formula	space group	case	lab value	method	remark	result
K2Ca(CO3)2	R-3m	-	-	PBE0	-	calculated band gap 6.95 eV
Li₂SO₄	Cmcm	-	Li2SO4 (fcc, Fm-3m): bulk modulus = 19.7 GPa (single crystal, 920 K, calculated from measured elastic constants, Brillouin scattering)	DFT-r2SCAN	-	bulk modulus 62 GPa
La₄SiO₂	Cmcm	neutral missing O atom (VO)	-	DFT-r2SCAN	-	change of the net moment by a vacancy -1.31 μB
Ti3Pt2Zn2	Cmmm	-	-	DFT-r2SCAN	-	states at the Fermi level 0.48 per eV per atom
Sr₂Cu₂Zn	Immm	-	-	DFT-r2SCAN	-	energy of formation -0.10 eV/atom
Mg₂Zn₂Al	P4/mbm	-	-	DFT-r2SCAN	-	mean Bader basin volume (Mg) 7.0 Å³; mean Bader basin volume (Zn) 28.0 Å³; mean Bader basin volume (Al) 20.5 Å³
Pt₂Cu₃	R3̄m	-	-	DFT-r2SCAN	-	calculated band gap 0.00 eV
P	P3̄m1	-	P (orthorhombic black phosphorus (A17), Cmce): band gap = 0.35 eV	DFT-HSE06	-	calculated band gap 0.81 eV
MgTiIrPt	I-4m2	-	-	DFT-HSE06	doubtful: it includes the strain energy of another functional's geometry	energy of formation -0.96 eV/atom
KRbIn₂As₂O	Cm	[010], [100] shear strain component = +2.25%	-	r²SCAN+rVV10	-	calculated smallest direct gap 1.245 eV
Sr₃LaMn₂Ti₂O₁₂	P1	-	-	r²SCAN+U	-	mean electron mass 3.50 m_e
BaV₃O₈	P2₁/m	K on the Ba site (K_Ba), substitution level 1/4	-	DFT-r2SCAN	-	lattice constant a 7.412 Å; lattice constant b 5.492 Å; lattice constant c 8.301 Å; mean distance from the doped site to its 12 nearest neighbours 3.046 Å; change in volume per atom 0.030 %
Nb₄Mo	I4/m	-	-	OFR2	-	density of states within about 0.2 eV of the Fermi level 1.148 states/eV per atom
HoNi₄Cd	F4̄3m	-	-	DFT-r2SCAN	-	shear modulus 70.0 GPa; Young's modulus 182 GPa; Poisson ratio 0.30; density 10.2 g/cm³; hydrostatic bulk modulus 149 GPa; universal anisotropy index 0.11
cubic LuIr₂(100) deposited on orthorhombic ZrO₂(100)	-	-	-	r²SCAN+rVV10	-	shortest distance across 2.10 Å; interface dipole -0.925 eV
KAuSe2	P4/mbm	-3% biaxial strain in the (100) plane	-	DFT-r2SCAN	-	static permittivity 9.5
amorphous silicon-nitrogen (42.9 at.% Si and 57.1 at.% N)	-	Au on the Si site (AuSi)	-	DFT-HSE06	this method failed its lab check in oxides; a learned potential made the glass	standard deviation over sites of the transition level above valence band (0/-1) 0.34 eV; standard deviation over sites of the transition level above valence band (-1/-2) 0.56 eV; standard deviation over sites of the transition level above valence band (-2/-3) 0.43 eV; standard deviation over sites of the transition level above valence band (-1/-3) 0.41 eV
Mn₄GaAl₃	Pmmm	ferromagnetic order	-	DFT-r2SCAN	-	lattice constant a 3.683 Å; lattice constant b 3.817 Å; lattice constant c 7.645 Å; density 5.723 g/cm³; mean distance to the nearest neighbour 2.650 Å
CdS₂O₇	P2₁/c	at 300 kelvin	-	DFT-r2SCAN	-	lattice thermal conductivity within one 100 nm grain (b) 0.76 W/(m K)
Mg₂RhIn₂	Ibam	-	-	DFT-r2SCAN	-	width of hyperbolic range 0.00 eV; mean interband ε2 from 800 to 2500 nm 51
Sc4HfIr5	P4/mmm	-	-	DFT-r2SCAN	-	resistivity times mean free path along worst axis 32.5 ×10⁻¹⁶ Ω m²
FeSn₅	I4/mcm	-	-	DFT-PBEsol	-	energy of formation 0.08 eV/atom
NbRuRhAl	-	thin (110)-oriented layer, ca. 8 Å thick, outermost aluminum exchanged for copper	-	DFT-HSE06	-	work function 4.50 eV
SrWON₂	Pmc2₁	-	-	DFT-r2SCAN	-	field gradient Vzz (O) 3.66 ×10²¹ V/m²; field gradient's asymmetry (O) 0.40; quadrupole coupling size (O) 2.26 MHz; highest NQR line (O) 0.660 MHz